Task: give the experimental result for Co3S4 (Fd-3m, 56 atoms per cell, diffraction).
Answer: conventional cell volume 835 Å³